Simulation summary

## rhombohedral GaAl$_{7}$O$_{12}$ (space group R$\bar{3}$, #148), Ga vacancy (V$_{Ga}$)
HSE06 results
remark: further charges may be stable
charge-state transition level (-2/-1) referenced to the VBM: 1.95 eV
charge-state transition level (-2/-1) under the CBM: 5.50 eV
charge-state transition level (-3/-2) referenced to the VBM: 2.40 eV
charge-state transition level (-3/-2) under the CBM: 5.05 eV

## tetragonal Mg$_{2}$SnSiN$_{4}$ (space group I$\bar{4}$2m, #121), neutral Si vacancy (V$_{Si}$), under silicon-rich conditions
r2SCAN results
change in net magnetic moment: 0.0 Bohr magnetons

## Mg2VWO6 (space group P21/c)
r²SCAN+U results
average net Bader charge per Mg atom: 1.77 e
average net Bader charge per V atom: 1.95 e
average net Bader charge per W atom: 2.86 e
average net Bader charge per O atom: -1.39 e

## rhombohedral NaYZn(SO$_{4}$)$_{3}$ (space group R3c, #161)
r²SCAN shifted to the HSE06 gap results
ordinary index n$_{o}$ at 589 nm (E ⊥ c): 1.57
refractive index n$_{c}$ at 589 nm: 1.58

## monoclinic RbUO$_{2}$(AsO$_{4}$) (space group C2/c, #15)
r2SCAN results
average Bader volume per Rb atom: 25.4 Å^3
average Bader volume per U atom: 15.0 Å^3
average Bader volume per As atom: 8.0 Å^3
average Bader volume per O atom: 18.0 Å^3

## tetragonal Ag$_{8}$Ge (space group I4/mmm, #139)
vdW-DF-cx results
electronic density of states near the Fermi level (within about 0.4 eV): 0.269 states/eV per atom

## orthorhombic Ba$_{4}$ZnBi$_{8}$ (space group Pmm2, #25)
r²SCAN+rVV10 results
electric field gradient V$_{zz}$ at Zn: 1.51 ×10²¹ V/m²
asymmetry parameter of the electric field gradient at Zn: 0.64
magnitude of the Zn quadrupole coupling constant: 4.45 MHz
highest Zn NQR frequency: 1.25 MHz

## hexagonal K$_{6}$MnS$_{4}$ (space group P6$_{3}$mc, #186)
r2SCAN results
mean atomic volume: 29 Å³/atom
experiment: volume = 29.33 Å³/atom (diffraction)

## orthorhombic Zr(SeO$_{4}$)$_{2}$ (space group Pnma, #62)
r2SCAN results
distance to the convex hull: 31 meV per atom
cohesive energy: 4.48 eV atom⁻¹
ρ$_{calc}$: 4.32 g cm⁻³

## tetragonal NiRhTeO$_{6}$ (space group P4$_{2}$nm, #102)
r²SCAN+U results
average Bader volume per Ni atom: 8.2 Å^3
average Bader volume per Rh atom: 10.8 Å^3
average Bader volume per Te atom: 9.0 Å^3
average Bader volume per O atom: 11.4 Å^3

## tetragonal RhPt$_{4}$Zn$_{5}$ (space group P4/mmm, #123)
r2SCAN results
ε$_{1}$ at 633 nm: -6.1
optical dielectric constant (imaginary part, 633 nm): 16

## CaPdAlSi2 (space group I-4m2), (100) surface, 6.1 Å film
HSE06 results
remark: doubtful
electronic density of states near the Fermi level (within about 0.2 eV): 0.382 states/eV per atom